Calculated properties

Calculations on K2NiF4 [I4/mmm] with AM05 (remark: not the ground state) yield a volume of 15 Å^3/atom. In the lab, it shows a volume of 14.99 Å³/atom (diffraction). With HSE, we obtain for NaMgAsO4 [I-4] a calculated band gap Eg of 5.8 eV. With r²SCAN, we obtain for K2Li12Te7 [P-3] an average QTAIM charge of K of 0.79 e, an average QTAIM charge of Li of 0.88 e and an average QTAIM charge of Te of -1.74 e. Calculations on Ba2MgBi2 [Cmc21] with r2SCAN+rVV10 yield a Bi rms displacement from equilibrium along a, ⟨u_a²⟩^(1/2), at 298 K of 0.102 Å, a root-mean-square displacement of bismuth atoms along b at 298 K of 0.117 Å and an rms thermal displacement of Bi atoms parallel to c at 298 K of 0.132 Å. With r²SCAN, we obtain for SrWSiN4 [Pca21] a formation energy per atom of -1.1 eV atom⁻¹. With r²SCAN, we obtain for a hafnium-for-zirconium substitution in ScZrRh2 [Fm-3m] (substituted fraction x = 1/8) a density of electronic states g(E) within roughly 0.4 eV on either side of the Fermi level of 0.721 states/eV per atom. With r2SCAN with HSE06 band edges, we obtain for a nitrogen-for-oxygen substitution in CsTaB2O6 [Pmn21] (at (0, 0.48, 0.74), Wyckoff 2a) a number of unpaired electrons in the +1 charge state of 0.00, a number of unpaired electrons in the 0 charge state of 1 and a number of unpaired electrons in the -1 charge state of 0.00. With r²SCAN, we obtain for NbMnCo4 [F-43m] a volume of 12 Å^3/atom. Calculations on a Pt(001) coating on baddeleyite-structured HfO2(001) with r2SCAN+rVV10 with HSE06 band edges yield an n-type Schottky barrier height of 2.42 eV. As measured, Pt on HfO2 has a Schottky barrier for electrons of 3.3 eV (film, from band gap minus valence band offset, XPS). With r2SCAN+U, we obtain for LiMnF4 [P21/c] (remark: without LO-TO splitting) a maximum zone-center phonon frequency (no LO-TO splitting) of 624 1/cm. Calculations on P63/mmc Na3As(10-11) on Fm-3m RbI(100) with r2SCAN+rVV10 with HSE06 band edges yield a valence-band edge of Na3As above that of RbI of 3.02 eV and a conduction-band edge of Na3As above that of RbI of -0.869 eV. Calculations on MgZrAu4 [Cmmm] with r²SCAN yield a formation energy per atom of -0.6 eV atom⁻¹. Calculations on CeNiUO6 [P-31c] with r2SCAN+U shifted to the HSE06 gap yield a static index of refraction (electronic only) of 2.27, an ion-clamped dielectric constant of 5.15, a real part of the complex refractive index at 589 nm of 2.39, a long-wavelength Δn of 0.015, a birefringence (λ = 589 nm) of 0.003 and an Abbe number of 12. Calculations on GdPd [Cmcm] with r²SCAN yield a Drude plasma frequency of 4.39 eV, a root-mean-square Fermi velocity of 5.01 ×10⁵ m/s, a ρ0 × λ of 13.8 ×10⁻¹⁶ Ω m², an ωp,min of 3.61 eV, a largest principal plasma frequency of 5.09 eV and a best-axis ρλ of 10.5 ×10⁻¹⁶ Ω m². With HSE, we obtain for AlGe [P-1] a calculated band gap Eg of 0.0 eV. Calculations on Zn4SeS3 [I-42m] with ensemble Monte Carlo (on r2SCAN's valleys corrected by HSE06) yield a transient electron drift velocity averaged over the initial 50 nm at 100 kV/cm of 2.36 10⁷ cm/s and an electron drift velocity under an applied field of 100 kV/cm of 1.39 10⁷ cm/s.